Al4Ni3Ru in P4/mmm, No. 123 by GGA-PBEsol => DOS within ~0.2 eV of EF 0.504 states/eV per atom, G_VRH 78.59 GPa, polycrystalline Young's modulus (Hill) 206.0 GPa, elastic tensor component C11 243.3 GPa, elastic tensor component C12 138.3 GPa, elastic tensor component C13 161.3 GPa
CrFBr2 in Immm, No. 71, using the CrFCl2 cell parameters by TM => calculated E_gap 0.95 eV
HfRaS3 in Pm-3m, No. 221 by r2SCAN+rVV10 => elastic tensor component C11 169 GPa, elastic tensor component C12 41.2 GPa, elastic tensor component C44 43.2 GPa
CoMgPr4 in F-43m, No. 216 by r2SCAN meta-GGA => average Pr Bader charge 0.62 e, average Mg Bader charge -0.61 e, average Co Bader charge -1.74 e
W4Fe2O11Te2 in Cmmm, No. 65 by r2SCAN meta-GGA => magnetic moment per atom 0.00 μ_B/atom
MgCdTe2 in Cm, electrons by HSE06 + spin-orbit coupling => Seebeck coefficient at 900 K and a carrier concentration of 1e+18 cm⁻³ -402 μV/K, Seebeck coefficient at 900 K and a carrier concentration of 1e+19 cm⁻³ -213 μV/K, Seebeck coefficient at 900 K and a carrier concentration of 1e+20 cm⁻³ -80 μV/K
La3Pt4Ge2 in C2/m by r2SCAN meta-GGA => elastic tensor component C46 -4.4 GPa
NiPtFeMo (100) in I-4m2, No. 119, film 5.4 angstroms in thickness by GGA-PBEsol (remark: doubtful) => DOS within ~0.2 eV of EF 0.987 states/eV per atom, degree of spin polarisation around EF -12.58 %, maximum spin magnetic moment on a single atom 2.950 μB
Pt2RhV in Ama2, No. 40 by r2SCAN meta-GGA => density of states at the Fermi level with spin-orbit coupling 0.79 per eV per atom, SOC-corrected cohesive energy 5.52 eV/atom
Cd3MgO4 in P-43m, No. 215, interstitial hydrogen atom (H_{i}) by r2SCAN with HSE06 band edges => trap level Et − Ev (0/1+) 1.80 eV, trap depth Ec − Et (0/1+) 0.03 eV
Zn3MgO4 in P3m1, No. 156, +0.75% axial strain in the [0001] direction by r2SCAN meta-GGA => calculated smallest valence-to-conduction band gap at the same k-point 1.655 eV; vs measured: Zn3MgO4 (alloy, P63mc): band gap 3.83 eV (film, optical absorption)
Cu2Bi2LaO4S2 in I4/mmm, No. 139 by r2SCAN+rVV10 => absorptive part of the interband relative permittivity at 3 eV 2.7, absorptive part of the interband relative permittivity at 5 eV 6.3